We ran PET-OMAD-S (machine-learned potential) on rock-salt barium sulfide (-1% (001) biaxial strain) and found that its mean atomic volume is 31 Å3/atom. Experiment gives unstrained BaS (Fm-3m) a volume of 32.58 Å³/atom (diffraction).
We ran DFT (r2SCAN) on cubic CuFe2Ge in F-43m, no. 216 and found that its enthalpy of formation is 0.1 eV/atom.
We ran DFT (r2SCAN) on cubic BeCuNi2 in Fm-3m, no. 225 and found that its Fermi velocity (RMS average) is 6.75 10⁵ m/s.
When hexagonal Al5RuY3 in P-62m, no. 189 is calculated with DFT (r2SCAN), the net magnetic moment μ is 0.0 μ_B/atom.
When a (100)-oriented MnP-type nickel monosilicide surface in Pnma, no. 62 (5.0-Å-thick slab) is calculated with DFT (LDA), the surface formation energy is 2.5 J m⁻².
We ran r2SCAN+rVV10 on monoclinic AgBrHgO in P2_1/c, no. 14 and found that its calculated density is 7.89 g/cm^3 and its E_coh per atom is 2.45 eV/atom.
When hexagonal BRe3Si2Zr3 in P-62m, no. 189 is calculated with DFT (PBEsol), the mean atomic volume is 15 Å3/atom.
We ran PBE+rVV10L on NbGa3 in I4/mmm and found that its density of states within about 0.2 eV of the Fermi energy is 0.163 states/eV per atom and its average Fermi velocity is 3.392 10⁵ m/s.